Values from experiment

Measurements on TlBa2Ca2Cu3O9 (Tl-1223, P4/mmm, 17 atoms per cell) yield a unit-cell volume of 234 Å³.

Measurements on RbH2PO4 (H2_2 (KH2PO4 type), I-42d, Z = 4) yield a unit-cell volume of 418.3 Å³.

Measurements on Cu3N (anti-ReO3, Pm-3m, Z = 1) yield a unit-cell volume of 55.74 Å³.

By experiment, one obtains for Pb5(AsO4)3Cl (mimetite, P63/m, Z = 2) a unit-cell volume of 683.2 Å³.

Measurements on Gd (Im-3m, 2 atoms per cell, diffraction) yield a unit-cell volume of 66.43 Å³.

By experiment, one obtains for Fe3C (Pnma, 16 atoms per cell, 200 K, diffraction) a unit-cell volume of 154.9 Å³.

By experiment, one obtains for NaAlPO4F (C2/c, Z = 4, diffraction) a unit-cell volume of 327.2 Å³.

Measurements on ThZn2 (P6/mmm, Z = 1, diffraction) yield a unit-cell volume of 63.7 Å³.

Measurements on SbPbClO2 (Cmcm, 20 atoms per cell, diffraction) yield a unit-cell volume of 373.8 Å³.

By experiment, one obtains for ThRhAl (P-62m, Z = 3) a unit-cell volume of 184.1 Å³.

Measurements on Sr3CoIrO6 (R-3c, hexagonal axes, Z = 6, X-ray powder diffraction) yield a unit-cell volume of 894.2 Å³.

Measurements on K2Mn2Zn4Si4O15 (Imm2, Z = 2, diffraction) yield a unit-cell volume of 737.1 Å³.

By experiment, one obtains for YbAgSb (Pnma, Z = 4, diffraction) a unit-cell volume of 294.9 Å³.

By experiment, one obtains for Ca12Be17O29 (F-43m, Z = 4, diffraction) a unit-cell volume of 2758 Å³.

By experiment, one obtains for CaBiCO4F (Pmmn, Z = 2, diffraction) a unit-cell volume of 195.7 Å³.

Measurements on Zr2Si (C16, I4/mcm, 12 atoms per cell) yield a unit-cell volume of 231.4 Å³.